Task: estimate the r²SCAN+rVV10 result for TaO₂I [No. 63].
Answer: CV at 50 K 23.6 J/(mol K), CV at 100 K 46.8 J/(mol K), CV at 200 K 70.0 J/(mol K), CV at 298 K 81.6 J/(mol K), CV at 600 K 93.6 J/(mol K) and CV at 1000 K 97.6 J/(mol K)

Task: estimate the r²SCAN+U+rVV10 result for CsV₂Cl₆ [No. 12].
Answer: energy above the convex hull 44 meV/atom, DOS at EF 0.32 per eV per atom, unrenormalised electronic heat capacity coefficient 6.84 mJ/(mol K²) and ρ_calc 2.78 g/cc

Q: What does DFT-r2SCAN give for V₂Co₂₁B₆ [No. 225]?
A: The specific heat c at room temperature is 0.452 J g⁻¹ K⁻¹ and the electronic heat capacity is 17 J/(mol K).

Task: estimate the DFT-r2SCAN result for Ti₃PO [No. 63].
Answer: energy above the convex hull 0.0 meV/atom, E_coh per atom 5.89 eV per atom, DOS at EF 0.53 per eV per atom, unrenormalised electronic heat capacity coefficient 6.25 mJ/(mol K²) and ρ_calc 5.03 g/cc

Q: What does PBEsol+DMFT give for WRhPt [No. 107]?
A: The Sommerfeld coefficient γ is 5.991 mJ/(mol K²).

Task: estimate the DFT-r2SCAN result for HfPt₇Ge₂ [No. 139].
Answer: energy above the convex hull 17 meV/atom, E_coh per atom 6.13 eV per atom, DOS at EF 0.25 per eV per atom, unrenormalised electronic heat capacity coefficient 5.8 mJ/(mol K²), ρ_calc 17.13 g/cc and formation energy with SOC -0.700 eV per atom

Q: What does DFT-r2SCAN give for ScCo₄Ge₂ [No. 136]?
A: The energy above the convex hull is 49 meV/atom, the E_coh per atom is 4.68 eV per atom, the DOS at EF is 0.65 per eV per atom, the unrenormalised electronic heat capacity coefficient is 10.78 mJ/(mol K²) and the ρ_calc is 7.56 g/cc.

Task: estimate the DFT-PBEsol result for YGaAl₂N₄ [No. 8].
Answer: min. optical phonon freq. at Γ (imag. as negative) 121.6 cm^-1, mean clamped-ion dielectric constant 5.882, orientation-averaged linear thermal expansion coefficient αL(300 K) 3.346 ×10⁻⁶ K⁻¹, mode-averaged Grüneisen parameter at room temperature 0.682, Cp at room temperature 141.76 J/(mol K) and third-law entropy at 298.15 K 127.36 J/(mol K)

Task: estimate the PBEsol+DMFT result for ordered Hf₀.₅Ti₀.₅TaO₄ [No. 10] (pressurized to 2.5 GPa).
Answer: Sommerfeld coefficient γ 22.620 mJ/(mol K²)

Q: What does DFT-PBEsol give for ordered Mg₀.₅Hg₀.₅SiP₂ [No. 82]?
A: The min. optical phonon freq. at Γ (imag. as negative) is 63.82 cm^-1, the orientation-averaged linear thermal expansion coefficient αL(300 K) is 3.869 ×10⁻⁶ K⁻¹, the mode-averaged Grüneisen parameter at room temperature is 0.556, the Cp at room temperature is 84.64 J/(mol K) and the third-law entropy at 298.15 K is 103.56 J/(mol K).

Task: estimate the DFT-r2SCAN result for CaCu₆Al₆ [No. 71].
Answer: energy above the convex hull 12 meV/atom, E_coh per atom 3.93 eV per atom, DOS at EF 0.28 per eV per atom, unrenormalised electronic heat capacity coefficient 8.5 mJ/(mol K²) and ρ_calc 5.19 g/cc

Q: What does DFT-r2SCAN give for Ca₂Ni₃Ir [No. 166]?
A: The energy above the convex hull is 0.0 meV/atom, the E_coh per atom is 4.48 eV per atom, the DOS at EF is 0.52 per eV per atom, the unrenormalised electronic heat capacity coefficient is 7.38 mJ/(mol K²), the ρ_calc is 7.93 g/cc and the formation energy with SOC is -0.274 eV per atom.

Task: estimate the DFT (LDA) result for magnesium boronitride (Mg₃BN₃) [No. 123] (pressurized to 5 GPa).
Answer: min. optical phonon freq. at Γ (imag. as negative) 145.8 cm^-1, orientation-averaged linear thermal expansion coefficient αL(300 K) 8.992 ×10⁻⁶ K⁻¹, basal-plane linear expansion coefficient α⊥ at room temperature 10.10 ×10⁻⁶ K⁻¹, αc at room temperature 6.771 ×10⁻⁶ K⁻¹, mode-averaged Grüneisen parameter at room temperature 1.415 and Cp at room temperature 120.82 J/(mol K)

Task: estimate the DFT-r2SCAN result for IrIn₄S [No. 74].
Answer: energy above the convex hull 99 meV/atom, E_coh per atom 3.59 eV per atom, DOS at EF 0.29 per eV per atom, unrenormalised electronic heat capacity coefficient 4.14 mJ/(mol K²), ρ_calc 8.17 g/cc and formation energy with SOC -0.312 eV per atom

Q: What does PBEsol+DMFT give for Mn₈Co [No. 139] (remark: not the ground state)?
A: The Sommerfeld coefficient γ is 63.459 mJ/(mol K²).

Task: estimate the DFT-r2SCAN result for MgHfCo₄ [No. 216].
Answer: energy above the convex hull 10 meV/atom, E_coh per atom 4.66 eV per atom, DOS at EF 1.20 per eV per atom, unrenormalised electronic heat capacity coefficient 16.98 mJ/(mol K²), ρ_calc 9.12 g/cc and formation energy with SOC -0.162 eV per atom

Q: What does DFT-r2SCAN give for HfMoSi [Pnma]?
A: The specific heat c at room temperature is 0.225 J g⁻¹ K⁻¹ and the electronic heat capacity is 0.9 J/(mol K).

Q: What does PBEsol+DMFT give for Co₄Al₃Ge [No. 47] (-1% axial strain in the [001] direction)?
A: The Sommerfeld coefficient γ is 26.352 mJ/(mol K²).

Task: estimate the DFT-r2SCAN result for Pd₅SnBi [No. 123].
Answer: energy above the convex hull 34 meV/atom, E_coh per atom 4.09 eV per atom, DOS at EF 0.30 per eV per atom, unrenormalised electronic heat capacity coefficient 4.90 mJ/(mol K²), ρ_calc 11.33 g/cc and formation energy with SOC -0.340 eV per atom

Q: What does PBEsol+DMFT give for BaCu3O4 [Cmmm] (+4.5% uniaxial strain along [001], other dimensions held)?
A: The Sommerfeld coefficient γ is 24.520 mJ/(mol K²).

Task: estimate the DFT-r2SCAN result for CeNi₂P₂ [No. 139].
Answer: energy above the convex hull 35 meV/atom, E_coh per atom 5.08 eV per atom, DOS at EF 0.46 per eV per atom, unrenormalised electronic heat capacity coefficient 5.45 mJ/(mol K²) and ρ_calc 7.18 g/cc

Q: What does DFT-r2SCAN give for MnPd₄Cu₄ [No. 139]?
A: The energy above the convex hull is 42 meV/atom, the E_coh per atom is 4.10 eV per atom, the DOS at EF is 0.32 per eV per atom, the unrenormalised electronic heat capacity coefficient is 6.84 mJ/(mol K²) and the ρ_calc is 10.12 g/cc.

Task: estimate the DFT-r2SCAN result for TiNbPd6 [P4/mmm].
Answer: energy above the convex hull 74 meV/atom, E_coh per atom 4.94 eV per atom, DOS at EF 0.77 per eV per atom, unrenormalised electronic heat capacity coefficient 14.40 mJ/(mol K²) and ρ_calc 10.72 g/cc

Task: estimate the DFT-r2SCAN result for xenotime yttrium(III) phosphate (YPO4) [No. 141].
Answer: S_vib(50 K) 3.6 J/(mol K), S_vib(100 K) 19.2 J/(mol K), S_vib(200 K) 58.2 J/(mol K), S_vib(298 K) 93.0 J/(mol K), S_vib(600 K) 174.0 J/(mol K) and S_vib(1000 K) 243.6 J/(mol K)
Experimentally, it has a standard entropy of 93.84 J/(mol K) (298.15 K, experimental value quoted from Gavrichev et al. 2010).